DFT (r2SCAN) predicts that TlAlF4 in P4/mmm has a density of 6.08 g cm⁻³, an energy above the convex hull of competing phases of 7 meV atom⁻¹ and a cohesive energy of the solid of 4.79 eV atom⁻¹. In experiments on it, the density is 6.09 g/cm³ (tetragonal).
DFT (r2SCAN) predicts that SrCrF6 in R-3 has a theoretical Eg^dir of 0.68 eV.
LAK gives In5N2As3 in #5 (-0.5% biaxial strain parallel to (001)) an energy relative to the unstrained structure of 0.609 meV atom⁻¹ and a mean in-plane stress σ∥ (positive = tensile) of -0.635 GPa.
GW (G₀W₀@PBE) predicts that sphalerite ZnSe (+1.5% biaxial strain parallel to (001)) has a theoretical Eg (direct) of 2.220 eV. Measurements on unstrained ZnSe (sphalerite, F-43m) find a band gap of 2.58 eV (at Γ).
DFT (r2SCAN) gives NdKSiS4 in #4 a ΔEf of -1.7 eV atom⁻¹.
DFT-PBEsol gives cubic Li2S (under +1.5% shear between [110] and [001]) a frequency of the lowest Γ-point optical mode (negative values denote imaginary frequencies) of 327.0 1/cm.
DFT-PBEsol gives zinc-blende BP in #216 (under uniaxial strain of +0.5% in the [111] direction) a frequency of the lowest Γ-point optical mode (negative values denote imaginary frequencies) of 805.1 1/cm, a lattice thermal conductivity (κxx + κyy + κzz)/3 at room temperature of 492.6 W/mK, a basal-plane (⊥ c) lattice thermal conductivity at room temperature of 495.5 W/mK, a c-axis κ_lat at room temperature of 486.7 W/mK and a κl,avg (300 K, no isotope scattering) of 550.6 W/mK. As measured, unstrained BP (F-43m) has a thermal conductivity of 540 W/(m K), a thermal conductivity of 490 W/(m K) (295 K, time-domain thermoreflectance) and a thermal conductivity of 350 W/(m K) (300 K).
DFT (r2SCAN) gives VCuO3 in #11 (spin polarisation off) an average volume per atom of 11 Å^3/atom.
DFT (r2SCAN) gives TaCo2B4 in P42/nmc a compression modulus of 314 GPa.
DFT (r2SCAN) predicts that Tl3Sc7 in #71 has a density of 6.65 g cm⁻³, an energy above the convex hull of competing phases of 11 meV atom⁻¹, a cohesive energy of the solid of 3.77 eV atom⁻¹ and a density of states at the Fermi energy of 0.49 per eV per atom.
r2SCAN+U gives Y2MnFeO6 in P31m a theoretical energy gap of 1.4 eV.
r2SCAN+D4 with independent particles and HSE06's gap predicts that GaGe2Br7 in P-1 (gap: HSE06, wavelength: 589, thickness: 500) has an ion-clamped dielectric constant within the independent-particle approximation (IPA) of 4.30.
DFT (r2SCAN) gives B2 ZnY (+2% biaxial strain parallel to (001)) an electron-phonon resistivity at 300 K of 42 uOhm cm. Experiment gives unstrained ZnY (β' (ordered beta-brass type), Pm-3m) a resistivity of 30 μΩ cm (single crystal, 298 K, approximate value).
a learned potential, quasi-harmonic to first order, on a structure that the potential relaxed and DFT didn't predicts that Ni3MgCa2N3 in #38 has a direction-averaged linear CTE at room temperature (MLIP) of 7.0 ppm/K, an average linear CTE (300–1000 K, MLIP) of 8.5 ppm/K, a MLIP-predicted mode-averaged Gruneisen parameter at room temperature of 0.95, a thermal pressure coefficient αK_T at room temperature (MLIP) of 2.18 MPa/K, an a-axis CTE at room temperature (MLIP) of 2.8 ppm/K and an αb (300 K, MLIP) of 5.5 ppm/K.
PBE+D3(BJ) gives a freestanding sheet of Sb2Te3 in #166 (1L) an energy of cleavage of 0.5 J m-2.
r2SCAN+rVV10 predicts that CsLaCd2S4 in R-3m has a density of 4.53 g cm⁻³, an energy above the convex hull of competing phases of 45 meV atom⁻¹ and a cohesive energy of the solid of 3.95 eV atom⁻¹.